Computed values

* MgRh2In2 [P4/mbm]: DFT-r2SCAN ωp 4.67 eV, square root of the mean-square Fermi velocity 6.65 ×10⁵ m/s, electrical resistivity times electron MFP 15.6 ×10⁻¹⁶ Ω m², lowest Drude plasma frequency 4.36 eV, Drude plasma energy (maximum over directions) 4.82 eV, figure of merit ρλ along the optimal transport axis 15.2 ×10⁻¹⁶ Ω m²
* Ca2Ir3Ge [R-3m, #166]: DFT-r2SCAN electronic DOS at the Fermi energy 0.59 per eV per atom
* Cu8Au3 [C2/m, #12]: DFT-r2SCAN ε″ (interband, 0.5 eV) 56, ε″ (interband, 0.75 eV) 17, ε″ (interband, 1 eV) 6.5, ε″ (interband, 1.25 eV) 3.4, ε″ (interband, 1.5 eV) 2.2, ε″ (interband, 2 eV) 8.7
* HfTiAsP [P-3m1, #164], (11-20) surface, 3.6 Å film: DFT-HSE06 theoretical Eg 0.00 eV
* NaSn2As2 [R-3m], +1.5% uniaxial strain along [1-100]: DFT-PBEsol lattice constant a 4.041 Å, length of lattice vector c 27.47 Å, theoretical density 5.320 g/cm^3, mean nearest-neighbour (NN) spacing 2.765 Å, minimum first-shell coordination distance d_min of Sn 2.687 Å, d_max from Sn to its first coordination shell 2.696 Å; vs expt.: unstrained NaSn2As2 (trigonal layered, SnAs bilayers, R-3m): a = 4.004, c = 27.594 Å (hexagonal setting, powder XRD)
* C14H28N2O8 [P-1, #2]: r²SCAN+rVV10 energy separation ΔE to the next valence band 0.02 eV
* LiGaCl4 [P21/c], (100) surface, ending in Cl over Li: DFT-r2SCAN mean in-plane tensile surface stress 0.0 N/m
* KPd2(PO4)3 [R-3, #148]: r²SCAN shifted to the HSE06 gap n∞ 2.29, ion-clamped dielectric constant 5.26, 589 nm refractive index 2.54, zero-frequency electronic birefringence Δn(0) 0.027, double refraction for 589 nm light 0.029, Abbe number (νd) 5.6
* LiNbRhTl [F-43m, #216]: DFT-PBEsol formation energy from the elements -0.19 eV/atom
* Li3CoH6 [C2/m, #12]: DFT-HSE06 theoretical Eg 4.51 eV
* Pd3Sn4 [C2/m, #12]: DFT-HSE06 theoretical Eg 0.00 eV
* La2PdCu6Al3 [P2/m, #10]: DFT-r2SCAN ωp 4.17 eV, square root of the mean-square Fermi velocity 4.92 ×10⁵ m/s, electrical resistivity times electron MFP 15.0 ×10⁻¹⁶ Ω m², lowest Drude plasma frequency 3.51 eV, Drude plasma energy (maximum over directions) 4.91 eV, figure of merit ρλ along the optimal transport axis 11.2 ×10⁻¹⁶ Ω m²